## NiAs-type TiSb, no spin
r2SCAN meta-GGA results
volume: 22 Å³/atom
observed: TiSb (P63/mmc): volume = 22.91 Å³/atom (diffraction)

## I1 Os1 Th1 (P-3m1, trigonal)
DFT (PBEsol) results
volume: 31 Å³/atom

## magnesite (MgCO$_{3}$)
DFT (PBE) results
volume: 10 Å³/atom
observed: volume = 9.32 Å³/atom (diffraction)

## MoSi2-type Ti$_{2}$Pd (I4/mmm, tetragonal)
r2SCAN meta-GGA results
volume: 16 Å³/atom
observed: volume = 16.00 Å³/atom (diffraction)

## β-Sn (I4$_{1}$/amd, tetragonal)
GFN1-xTB (tight binding) results
volume: 22 Å³/atom
observed: volume = 27.05 Å³/atom (diffraction)

## I1 O3 Rb1 (R3m, rhombohedral)
MACE-MPA-0 (machine-learned potential) results
volume: 20 Å³/atom
observed: I1 O3 Rb1 (Pm-3m): volume = 18.47 Å³/atom (diffraction)

## ordered Ta$_{0.5}$Nb$_{0.5}$P (Pc, monoclinic)
DFT (PBE) results
volume: 16 Å³/atom

## Ge2 Pb1 Si1 (P3m1, trigonal)
MACE-MPA-0 (machine-learned potential) results
volume: 27 Å³/atom

## Ca1 Na1 Sb1 (F-43m, cubic)
r2SCAN meta-GGA results
volume: 33 Å³/atom

## Cr3 Li9 N8 (Pmm2, orthorhombic)
r2SCAN meta-GGA results
volume: 10 Å³/atom

## Cl2 Cs2 O4 Ru1 (R3m, rhombohedral)
r2SCAN meta-GGA results
volume: 30 Å³/atom

## N1 O3 Tl1 (P3$_{1}$, trigonal)
r2SCAN meta-GGA results
volume: 15 Å³/atom
observed: N1 O3 Tl1 (Pnma): volume = 15.61 Å³/atom (300 K, diffraction)

## Bi2 Br2 Nb1 (I4/mmm, tetragonal)
DFT (PBE) results
volume: 40 Å³/atom

## Al1 K1 O2 (Ima2, orthorhombic)
HSE06 hybrid DFT results
volume: 15 Å³/atom
observed: Al1 K1 O2 (Pbca): volume = 14.35 Å³/atom (300 K, diffraction)

## Ge1 I2 La2 (P-3m1, trigonal)
r2SCAN+rVV10 results
volume: 38 Å³/atom
observed: volume = 37.29 Å³/atom (diffraction)

## Ga3 Y5 (P6$_{3}$/mcm, hexagonal)
DFT (PBE) results
volume: 26 Å³/atom
observed: Ga3 Y5 (P4/ncc): volume = 25.85 Å³/atom (diffraction)